Computed values

compound, space group, system, functional, remark, result, measured
AuCu3-type YbSn3, -, 119Sn Mössbauer spectrum, r²SCAN, -, tin isomer shift referenced to SnO2 or CaSnO3 2.51 mm/s; ΔE_Q(Sn) -1.19 mm/s; electric field gradient (EFG) V_zz at tin nuclei 14.3 ×10²¹ V/m²; electric field gradient asymmetry η at the tin nucleus 0.00, -
barium zirconium borate, R-3c, -, G0W0 with spin-orbit coupling, -, calculated energy band gap 7.15 eV, -
Nb2Ru3Ge2, R3m, holes, r2SCAN+SOC, "The undoped crystal's own electrons and holes change the coefficient by 10 μV/K or more up to 10¹⁸ per cm³ at 300 K, up to 10¹⁹ at 600 K and up to 10²⁰ at 900 K, and the second set's often at heavier doping and lower temperature too. Those values, of which some even have their sign reversed, hang on the gap, and on giving electrons and holes the same relaxation time. HSE06 gives these bands a gap of 0.69 eV", maximum S²σ/τ at room temperature 13 ×10¹⁰ W/(m K² s); maximum S²σ/τ at 600 K 37 ×10¹⁰ W/(m K² s); maximum S²σ/τ at 900 K 68 ×10¹⁰ W/(m K² s), -
defect chalcopyrite CdIn2Te4, I-4, -, vdW-DF2, -, V/N 40.3 A^3/atom, volume 34.10 Å³/atom (diffraction)
MnNiRhIn, F-43m, -, r²SCAN, -, unscreened free-carrier plasma energy ħω_p 5.67 eV; first (lowest) plasmon energy 13.48 eV; Q_LSP (−ε′/ε″) at 633 nm 0.17; percentage of solar radiation absorbed by an opaque slab 43 %; VLT (10 nm film) 33 %; ⟨ε_2^inter⟩ (800–2500 nm) 17, -
NbVMo3(001) surface, Cmcm, 4.4 Å thick film, r²SCAN, -, surface energy γ 2.81 J/m^2, -
Ba6RhO2, P-1, -, r2SCAN+rVV10, -, 5p orbital population per Ba atom (occupied states) 5.9; occupied Ba 5p band center relative to the Fermi level -13.96 eV; 4d orbital population per Rh atom (occupied states) 9.1; occupied Rh 4d band center relative to the Fermi level -1.77 eV; 2p orbital population per O atom (occupied states) 5.3; occupied O 2p band center relative to the Fermi level -3.54 eV, -
ZrIrZn, Cmcm, -, r²SCAN, -, Fermi-level density of states g(E_F) in the presence of SOC 0.37 per eV per atom; cohesive energy including spin-orbit coupling 5.29 eV atom⁻¹, -
Ag5Cu, P4/mmm, -, PET-OMAD-S (machine-learned potential), -, bulk modulus B 119 GPa, -
Ca3Si2As4, C2/c, -, r²SCAN, without LO-TO splitting, maximum zone-center phonon frequency (no LO-TO splitting) 493 cm-1, -
P3221 SiO2(10-10)/Pmc21 AlInN2(010) [wurtzite (10-10)] interface, -, -, r2SCAN+rVV10, -, shortest nearest-neighbour distance across the interface 1.76 angstrom, -
CuGa3As2Te2, P-4m2, -, r2SCAN+rVV10, -, "band gap pressure coefficient 84.0 meV/GPa; calculated band-gap deformation potential dE_g/d ln V -5.52 eV; calculated direct band gap deformation potential ∂E_g,dir/∂ln V -5.58 eV; inverse volume compressibility 65.8 GPa", -